Simulation summary

* Ce2UO6 in P-3m1: r2SCAN+U magnetisation 0.19 T, spin polarisation at Fermi level 100 %
* BiGeTe3 in C2/m: HSE06 + SOC undoped Seebeck coefficient with scattering by density of states (300 K) -38 μV/K, undoped Seebeck coefficient with scattering by density of states (600 K) -56 μV/K, undoped Seebeck coefficient with scattering by density of states (900 K) -75 μV/K
* monoclinic Ag2ZnSiS4(010)/monoclinic BiVO4(11-1) heterojunction: r2SCAN+rVV10 with HSE06 band edges valence offset (film less substrate) 0.995 eV, conduction offset (film less substrate) 0.836 eV
* MgHgNiF6 in P-31c: r2SCAN+U distance to the next valence band of its spin 0.00 eV
* CsGdMnS3 in Cmcm: r2SCAN+rVV10 shifted to the HSE06 gap onset of direct absorption at 1 per μm 3.30 eV, calculated onset above band gap 0.22 eV, onset of direct absorption at 10 per μm 3.76 eV, direct absorption at 589 nm 0.00 per μm, efficiency of an ideal solar cell 0.5 μm thick by direct absorption 2.2 %
* Sr4P in Fdd2: r2SCAN+rVV10 volume 45 Å³ per atom
* Ca5Ti2N6 in C2/c: r2SCAN shifted to the HSE06 gap refractive index at long wavelengths 2.30, electronic permittivity 5.29, refractive index at 589 nm 2.43, birefringence at long wavelengths 0.041, birefringence at 589 nm 0.063, Abbe number 12
* CsRh2F7 in C2/c: r2SCAN distance to the next valence band 0.00 eV
* Sr3CaHf4O12 in Pm: r2SCAN elastic constant (C44) 99.4 GPa, elastic constant (C55) 105 GPa, elastic constant (C66) 92.9 GPa, elastic constant (C15) -2.1 GPa, elastic constant (C25) -3.2 GPa, elastic constant (C35) -5.1 GPa
* HgGaAlS4 in I-4: r2SCAN field gradient Vzz (Ga) -1.27 ×10²¹ V/m², field gradient's asymmetry (Ga) 0.00, quadrupole coupling size (Ga) 5.25 MHz, highest NQR line (Ga) 2.62 MHz, field gradient Vzz (Al) 0.50 ×10²¹ V/m², field gradient's asymmetry (Al) 0.00
* HP-Bi2O3 in P31c, n-type conduction: r2SCAN + SOC highest power factor over relaxation time (with a coefficient of at least 100 microvolt per K, 300 K) 2.4 ×10¹⁰ W/(m K² s), highest power factor over relaxation time (with a coefficient of at least 100 microvolt per K, 600 K) 6.7 ×10¹⁰ W/(m K² s), highest power factor over relaxation time (with a coefficient of at least 100 microvolt per K, 900 K) 18 ×10¹⁰ W/(m K² s)
* C5H15NO7P2 in P-1: r2SCAN+rVV10 calculated least direct gap slope with log volume -3.27 eV, hydrostatic bulk modulus 20.7 GPa
* Ba3V2O8 in R-3m, P = 12 GPa: B1WC calculated band gap 5.4 eV [measured: Ba3V2O8 (R-3m) at ambient pressure: band gap = 3.57 eV (powder, UV-vis diffuse reflectance)]
* BaCuSF in P4/nmm: PBEsol lattice constant a 4.035 Å, lattice constant c 8.962 Å [measured: a = 4.123, c = 9.033 Å]
* tetragonal CuAlS2(110) with an orthorhombic Rb2PtS2(001) overlayer: r2SCAN+rVV10 work of separation 0.327 J/m², shortest distance across 3.25 Å, interface dipole -2.18 eV
* SrIr2As2 in I4/mmm: SevenNet-0 (machine-learned potential) formation energy -0.6 eV per atom